Formula & Symmetry & System & expt. & Functional & Remark & Result \\
\hline
monoclinic Sr$_2$CuF$_7$ & C2/c & - & - & r²SCAN & - & electron effective mass at 23° from [101] 2.0 m_e; electron effective mass at 12° from [10$\bar{1}$] 5.0 m_e \\
trigonal YAlTeO$_6$ & P$\bar{3}$1c & Mg$_{\mathrm{Y}}$ center & - & r²SCAN with HSE06 band edges & further charges may be stable & ZPL (e⁻ capture at q = 0) 4.14 eV; reorganization energy for electron capture by the q = 0 defect 1.36 eV; average phonon energy ⟨ħω⟩ for electron trapping at a defect of charge 0 63 meV; lower bound on the HR factor for electron capture at charge 0 21.6; classical CC-diagram barrier to nonradiative electron trapping by a defect of charge 0 1.41 eV; PL band maximum ħω_max for radiative capture of a CBM electron in charge state 0 2.78 eV \\
powellite (calcium molybdate) & - & with r2SCAN cell and atomic positions & bulk modulus = 82 GPa (high-pressure X-ray diffraction) & RPA & - & bulk modulus B$_0$ 79 GPa \\
C9H6O4Zn & P21/c & - & - & r²SCAN+rVV10 & - & effective mass of electrons 4.10 m_e \\
GaAl4P2N3 & C2 & - & - & PBEsol+D3(BJ) & - & effective mass of electrons 0.32 m_e \\
NiIr3Sb12 & R-3 & double counting: fixed, bands: r2scan, kelvin: 600 & - & r²SCAN+DMFT at 600 K with a fixed double counting & - & magnetic-ion contribution to the states at the poorer edge of the DMFT gap (0 if there is no gap or a wide band sets it) 0.00 % \\
orthorhombic VPdGe & Pnma & double counting: fixed, bands: r2scan, kelvin: 600 & - & r²SCAN+DMFT at 600 K with a fixed double counting, paramagnetic & - & paramagnetic DMFT band gap 0.0 eV; largest dynamically screened local magnetic moment along a single axis in the paramagnetic phase (DMFT) 1.18 μ_B; largest equal-time local moment ⟨m_z²⟩^(1/2) from dynamical mean-field theory (DMFT) 2.25 μ_B \\
double perovskite Sr$_2$NdBiO$_6$ & - & - & - & HSE06 & 4f levels left out & calculated VBM–CBM gap 3.57 eV \\
tetragonal CuMnIO$_6$ & P4$_2$nm & - & - & r²SCAN & - & average Bader volume of Cu 8.4 Å3; average Bader volume of Mn 7.6 Å3; average Bader volume of I 9.2 Å3; average Bader volume of O 11.9 Å3 \\
ScHf & P-6m2 & - & - & r²SCAN & - & elongation of the Wulff shape 1.04; flatness of the Wulff polyhedron 1; ⟨γ⟩_Wulff 1.616 J m⁻²; formation energy E$_f$ of 5 nm NPs 0.326 eV atom⁻¹; sphericity of the Wulff shape 0.96 \\
rock salt sodium fluoride & Fm$\bar{3}$m & (001) plane strained biaxially by -1.6% & - & PBEsol+D3(BJ) & - & hole effective mass m$_h$* harmonically averaged over directions 2.217 m_e; strain-induced change in total energy 3.288 meV per atom; mean in-plane stress (negative in compression) -2.535 GPa \\
triclinic AlPOTeSe$_2$ & P1 & - & - & HSE06 & doubtful: it includes the strain energy of another functional's geometry & mixing energy relative to AlPOSe$_3$ and AlPOTe$_3$ in the P1 structure 7.679 meV per atom \\
rhombohedral MgGe$_4$S$_2$ & R$\bar{3}$m & wavelength: 850, thickness: 1500, diameter: 30, bias: 3, gap: HSE06, bands: hse06, electron mobility: 640, hole mobility: 277 & - & a photodiode's simulation (drift-diffusion from r²SCAN and HSE06, with an input set by hand) & with an input set by hand & photodiode cut-off frequency 24.06 GHz; quantum efficiency at a wavelength of 850 nm 94 %; bandwidth-efficiency product 22.73 GHz; saturation current density J$_{sat}$ 2735.1 A/cm² \\
orthorhombic Ca$_6$Ag$_5$Bi & Immm & - & - & r²SCAN & - & ε$_2$ at 3 eV excluding the intraband (Drude) term 5.4; ε$_2$ at 5 eV excluding the intraband (Drude) term 3.6 \\
C14 Laves phase TiCr$_2$ & - & - & - & PBEsol & - & DOS within ~0.4 eV of E$_F$ 0.753 states/eV per atom \\
cubic Ac$_3$SnN & Pm$\bar{3}$m & - & - & r²SCAN+rVV10 & - & unscreened plasma energy of the conduction electrons 4.51 eV; energy of the lowest plasmon mode 6.75 eV; percentage of solar radiation absorbed by an opaque slab 48 %; visible light transmission (VLT) through a 10 nm film 30 %; mean interband ε″ (800–2500 nm) 17 \\
tetragonal thallium indium ditelluride & - & - & - & a model fitted to full electron-phonon transport (PBEsol, on bands fitted to HSE06's, with spin-orbit coupling) & - & highest direction-averaged hole power factor (PF), modeled by a fit to full matrix elements 8.5 μW/(cm K²) \\
tetragonal Rh$_2$Ti$_3$Cl$_{18}$ & I4$_1$22 & - & - & r²SCAN+U & - & calculated smallest valence-to-conduction band separation at the same k-point 1.52 eV \\
Sr3GeO & Pnma & at 300 K & - & r²SCAN+rVV10 & - & 100 × F$_{cubic}$/F$_{harmonic}$ at classical thermal displacements 17; percentage of the inverse lifetime of heat-carrying phonons due to four-phonon collisions 13; Wigner coherence term as a percentage of total κ$_L$ 15 \\
trigonal Ba$_3$Bi$_2$ & P$\bar{3}$m1 & evaluated at temperature T = 600 K & - & r²SCAN+rVV10 & - & frequency at which the normalised accumulated lattice thermal conductivity reaches 50% 25 1/cm; frequency at which the normalised accumulated lattice thermal conductivity reaches 90% 63 1/cm \\
C7H5KO5S & P-1 & - & - & r²SCAN+rVV10 & - & magnitude of the S quadrupole coupling constant 3.01 MHz; highest-frequency S NQR line 1.51 MHz \\
Ca2Ag4ZnGa3 & P-4m2 & - & - & r²SCAN & - & ε$_2$ at 3 eV excluding the intraband (Drude) term 3.4; ε$_2$ at 5 eV excluding the intraband (Drude) term 4.5 \\
monoclinic yttrium sesquichloride (Y$_2$Cl$_3$) & C2/m & evaluated at temperature T = 300 K & - & r²SCAN+rVV10 & - & median heat-carrier speed in the most thermally conductive direction 1.9 km s⁻¹; median phonon lifetime (heat-carrying modes, κ$_{max}$ direction) 9.1 ps \\
Ti2WCN2 & I4mm & at 8 GPa & - & HSE06 & - & volume per atom 9.5 A^3/atom \\
hexagonal Ba$_3$Ti$_3$O$_6$(BO$_3$)$_2$ & P$\bar{6}$2m & - & - & HSE06 & - & calculated smallest valence-to-conduction band separation at the same k-point 4.15 eV \\
YNi4P2 & P42/mnm & - & - & r²SCAN & - & G 85 GPa; Young's modulus (Y) 220 GPa \\
hexagonal Zr$_2$Fe$_3$Ga & P6$_3$/mmc & - & - & r²SCAN & - & net magnetic moment μ 0.00 μB/atom \\
monoclinic Ti$_3$Al$_7$ & C2/m & - & - & r²SCAN & - & bulk modulus B$_0$ 117 GPa \\
orthorhombic CsLaHgS$_3$ & Cmcm & - & - & r²SCAN+rVV10 & - & magnitude of the La quadrupole coupling constant 21.3 MHz; highest-frequency La NQR line 4.31 MHz \\
orthorhombic MgB$_2$C$_2$ & Cmce & evaluated at temperature T = 300 K & - & r²SCAN & - & frequency at which the normalised accumulated lattice thermal conductivity reaches 50% 263 1/cm; frequency at which the normalised accumulated lattice thermal conductivity reaches 90% 725 1/cm \\
cubic Ba$_2$RhPdZn$_6$ & Fm$\bar{3}$m & - & - & r²SCAN & - & real part of the dielectric function at 633 nm 7.9; imaginary part of the dielectric function at 633 nm 9.2 \\
KTlReBr6 & P-31c & - & - & r²SCAN+rVV10 & - & E$_{hull}$ 90 meV per atom; E$_{coh}$ 3.10 eV atom⁻¹; ρ$_{calc}$ 4.85 g/cc; formation enthalpy with spin-orbit coupling -0.833 eV atom⁻¹ \\